First-principles data

Q: What does r²SCAN+U+rVV10 give for TlMnCrCl6 (space group P312)?
A: The average electron effective mass is 2.50 m_e.

Q: What does DFT-HSE06 give for Nd2Mo3O12 (space group C2/c)?
A: The formation energy per atom is -2.52 eV/atom.

Task: estimate the DFT-r2SCAN result for PdCu8 (space group I4/mmm).
Answer: ε″ (interband, 3 eV) 8.0 and ε″ (interband, 5 eV) 5.8

Q: What does DFT-r2SCAN give for Ba2SrCaCu (space group P4/mmm)?
A: The density of states N(E) averaged over approximately E_F ± 0.2 eV is 0.914 states/eV per atom, the isotropically averaged Drude plasma energy is 2.369 eV, the bare in-plane plasma frequency ω_p,ab is 2.387 eV, the c-axis unscreened plasma energy is 2.334 eV, the direction-averaged resistivity scaling figure of merit (ρ_0λ) is 33.87 10⁻¹⁶ Ω m² and the in-plane ρλ product is 35.17 10⁻¹⁶ Ω m².

Task: estimate the r²SCAN+rVV10 with HSE06 band edges result for the Mg(0001)/ML HfSe2 junction (remark: this method failed a lab check: a barrier's change between two contacts, against spectra).
Answer: barrier height Φ_Bn 0.20 eV and barrier height Φ_Bp 0.936 eV

Q: What does WC give for AlB2N3 (space group Imm2) (under uniaxial strain of -1.5% in the [010] direction, other dimensions fixed)?
A: The computed direct band gap is 3.351 eV.

Q: What does DFT-r2SCAN give for the 121Sb Mössbauer spectrum of Hf5CrSb2 (space group I4/mcm)?
A: The Sb isomer shift δ (vs. InSb) is 2.21 mm/s, the Sb quadrupole coupling constant is -6.27 mm/s, the main component V_zz of the EFG tensor at Sb is 14.3 ×10²¹ V/m² and the Sb-site field-gradient asymmetry parameter is 0.79.

Task: estimate the DFT-r2SCAN result for ZnAl2(SeO3)4 (space group Pc).
Answer: elastic constant C46 0.8 GPa

Task: estimate the DFT-r2SCAN result for the (103) DyPt2Si2 surface (space group I4/mmm).
Answer: surface energy γ 1.23 J/m2

Task: estimate the DFT-r2SCAN result for YbPt (space group Pnma).
Answer: elastic constant C44 48.6 GPa, elastic constant C55 33.5 GPa and elastic constant C66 52.8 GPa

Task: estimate the DFT-r2SCAN result for HfNb2Ga4 (space group I4/mmm).
Answer: 5d orbital population per Hf atom (occupied states) 3.0, centroid of the occupied Hf 5d PDOS (E_F = 0) -2.14 eV, 4d orbital population per Nb atom (occupied states) 4.4, centroid of the occupied Nb 4d PDOS (E_F = 0) -2.38 eV, 4s orbital population per Ga atom (occupied states) 1.0 and centroid of the occupied Ga 4s PDOS (E_F = 0) -7.30 eV

Task: estimate the DFT-r2SCAN result for Pd2InSn (space group Pmmn).
Answer: L* (CIELAB colour) 82, CIELAB a* 2, color parameter b* 3 and CIELAB chroma C* 3

Task: estimate the HSE06 with spin–orbit coupling result for electrons as charge carriers in Ag4(SO4)Te (space group P2_13).
Answer: (PF/τ)_max (300 K) 2.3 ×10¹⁰ W/(m K² s), (PF/τ)_max (600 K) 6.3 ×10¹⁰ W/(m K² s) and (PF/τ)_max (900 K) 11 ×10¹⁰ W/(m K² s)

Task: estimate the r²SCAN+rVV10 with HSE06 band edges result for a N_S center in HfS2 (space group R-3m).
Answer: (0/1-) level relative to the valence band maximum 0.03 eV

Task: estimate the DFT-r2SCAN result for the (001) LiZrSb surface (space group P4/nmm).
Answer: surface energy γ 0.83 J/m2

Q: What does r²SCAN+U give for Cs2NaFeF6 (space group Fm-3m)?
A: The band gap pressure coefficient is -4.8 meV/GPa, the computed change in band gap per unit volumetric strain is 0.20 eV, the computed rate of change of the minimum vertical gap with the natural logarithm of volume is 0.20 eV, the logarithmic derivative of the magnetic moment with respect to volume is 0.00 and the modulus of hydrostatic compression is 42.5 GPa.

Task: estimate the DFT-r2SCAN result for Y5Pd2In (space group I4/mcm).
Answer: main component V_zz of the EFG tensor at Pd -6.24 ×10²¹ V/m², Pd-site field-gradient asymmetry parameter 0.08, Pd NQCC (absolute value) 99.6 MHz, max. NQR freq. (Pd) 29.8 MHz, main component V_zz of the EFG tensor at In -3.98 ×10²¹ V/m² and In-site field-gradient asymmetry parameter 0.00

Task: estimate the r²SCAN0 result for ordered Mg0.5Zn0.5O (space group P4/nmm) (at a pressure of 4 GPa).
Answer: computed direct band gap 6.171 eV
Measurements on Mg0.5Zn0.5O (alloy, P63mc) find a band gap of 4.5 eV (film).

Task: estimate the r²SCAN with spin–orbit coupling result for MnNi5As (space group P4/mmm).
Answer: μ₀M_spin 0.69 T

Q: What does DFT-r2SCAN give for the (001) surface of Ba12V4O19 (space group C2/m) (ending in half a plane of Ba2O over Ba)?
A: The directionally averaged tensile surface stress is 0.3 N/m.

Q: What does r²SCAN shifted to the HSE06 gap give for K2Th(AsO4)2 (space group P21/c)?
A: The long-wavelength limit of the optical refractive index n_∞ is 1.73, the high-frequency dielectric constant is 3.00, the refractive index n (λ = 589 nm) is 1.75, the birefringence Δn at long wavelengths is 0.026, the Δn(589 nm) is 0.028 and the V_d is 53.

Task: estimate the G0W0 from r²SCAN result for Lu3Se2S2 (space group C2/m) (start: r²SCAN).
Answer: G0W0 electron lifetime at 2 eV 3.9 fs, hot-electron inelastic mean free path at 2 eV calculated with G0W0 1.9 nm and hot-electron inelastic mean free path at 5 eV calculated with G0W0 0.6 nm

Task: estimate the DFT-r2SCAN result for Pr3Mn4Sn4 (space group Immm).
Answer: highest spin magnetic moment μ_spin in any atom-centred sphere with 4f moments left out 4.02 μB and energy of the most stable non-altermagnetic spin configuration with respect to the most stable altermagnetic one -106 meV per magnetic atom

Task: estimate the r²SCAN+rVV10 result for Ag3GaSnO5 (space group P2/c).
Answer: computed smallest valence-to-conduction band separation at the same k-point 0.64 eV

Task: estimate the optB86b-vdW result for PdTeSe (space group P-3m1).
Answer: ρ_calc 7.77 g/cc, formation energy with respect to competing phases 25 meV per atom and Fermi-level density of states 0.47 per eV per atom

Task: estimate the DFT-r2SCAN result for Na2CoCuAl4Si2 (space group I4/mmm) (remark: the magnetic order is undecided).
Answer: max. atomic moment 0.52 μB, magnetization 0.02 T, absolute value of the spin polarization at E_F 8 % and energy of the lowest non-ferromagnetic order relative to the ferromagnetic state 3.6 meV per magnetic atom

Q: What does r²SCAN+U give for K2Fe(AsO4)2 (space group P-3)?
A: The mean atomic volume is 15.6 Å³ per atom.

Q: What does r²SCAN+rVV10 give for Sn3Br8 (space group P2_1/c)?
A: The average distance from the Br site to its first coordination shell is 2.687 Å.

Q: What does r²SCAN shifted to the HSE06 gap give for LiTl3Te2S6 (space group C2/m)?
A: The long-wavelength limit of the optical refractive index n_∞ is 4.02, the high-frequency dielectric constant is 16.2, the refractive index n (λ = 589 nm) is 5.09, the birefringence Δn at long wavelengths is 0.288, the Δn(589 nm) is 0.525 and the photon energy hν at the 1 per micron onset of direct absorption is 0.97 eV.

Q: What does r²SCAN+U give for FeAl2F9 (space group P-3m1)?
A: The ratio of bulk modulus to shear modulus is 1.85, the compressional wave velocity is 8.44 km s⁻¹, the transverse wave speed c_T is 4.73 km s⁻¹, the average speed of sound is 5.27 km s⁻¹, the Θ_D is 675 K and the minimal lattice thermal conductivity (k_min) is 1.8 W m⁻¹ K⁻¹.

Task: estimate the r²SCAN+rVV10 result for R-3 ZnGeO3(0001) on R3m MoS2(0001).
Answer: work of separation 0.516 J/m2, shortest nearest-neighbor distance across the interface 2.62 Å and interfacial dipole shift 0.523 eV

Q: What does DFT-r2SCAN give for β-PbO2 (remark: In frozen waves, with the same functional and other k-points, the mode nearest to the one at 19 cm⁻¹ lies at 35, so that frequency is doubtful)?
A: The percent a-axis strain at 1% volumetric strain is 0.46 and the linear strain along c (%) per 1% increase in volume is 0.07.